DFT results

compound  space group  system  method  volume [Å³/atom]  experimental value
B2 BePd  Pm-3m  -  DFT (LDA)  10.7  volume = 11.13 Å³/atom (diffraction)
Sn12As2P7  #156  -  DFT-r2SCAN  23.5  -
rock-salt CdS  #225  -  MS2  20.2  CdS (F-43m): volume = 24.81 Å³/atom (diffraction)
SmBi(AsO4)2  #82  -  DFT-r2SCAN  12.5  -
scheelite-type CaWO4  -  -  DFT (LDA)  12.2  volume = 13.04 Å³/atom (298 K, diffraction)
CaBe(CO3)2  #5  -  DFT-HSE06  10.9  -
AlBNAs  R3m  -3% biaxial strain in the (0001) plane  revPBE  12.2  -
TiCd  P4/nmm  +3% biaxial strain in the (001) plane  rev-vdW-DF2  19.1  unstrained TiCd (P4/nmm): volume = 18.88 Å³/atom (diffraction)
Mn3Ni5As4  #6  -  DFT-r2SCAN  13.3  -
hexagonal VB2  -  at 5 GPa  DFT (LDA)  7.4  VB2 (P6/mmm) at ambient pressure: volume = 7.82 Å³/atom (diffraction)
LiAuO2  #12  -  r2SCAN+rVV10  11.0  -
MnNi3C  #221  -  DFT-r2SCAN  10.7  -
MgHgTe2  #122  -  r2SCAN+rVV10  34.0  -
NaLiMoO4  #82  -  DFT-r2SCAN  15.1  -
PbTiTeO6  #149  -  DFT-r2SCAN  14.1  -
LuBiO4  C2/c  -  DFT-PBE  13.2  -
RuIr  #123  -  CHGNet 0.3.0 (machine-learned potential)  14.2  -
Lu2C2IBr  #8  -  r2SCAN+rVV10  21.5  -
LuMnO3  #62  -  DFT-PBE  11.2  LuMnO3 (P63cm): volume = 11.96 Å³/atom (293 K, diffraction)
MgZn3O4  Cm  -  DFT-PBE  12.3  -
zinc-blende ZnO  -  -1% equibiaxial strain in (001)  DFT-r2SCAN  11.8  unstrained ZnO (P63mc): volume = 11.80 Å³/atom (diffraction)
LiAgBr2  R-3m  -  r2SCAN+rVV10  22.1  -
CsAgHg2I6  #4  -  r2SCAN+rVV10  40.4  -
CaIr2Ge2  #139  -  r2SCAN+rVV10  17.7  -
cubic CdTe  -  -  PET-OMat-S (machine-learned potential)  36.4  volume = 34.01 Å³/atom (diffraction)
fluorite-type PtAl2  -  at 3 GPa  AM05  16.8  PtAl2 (Fm-3m) at ambient pressure: volume = 17.20 Å³/atom (diffraction)
Ta3Mo2N2  #139  -  DFT-r2SCAN  13.1  -
Li3AlS3  #1  -  r2SCAN+rVV10  17.8  -
fcc Al  -  -  DFT-r2SCAN  16.0  volume = 16.41 Å³/atom (diffraction)
D022 TaAl3  #139  -  DFT-PBE  15.9  volume = 15.75 Å³/atom (293 K, diffraction)
V3H2  #12  -  DFT-r2SCAN  8.7  -
CdZnTe2  #115  -  PET-OMAD-S (machine-learned potential)  31.0  -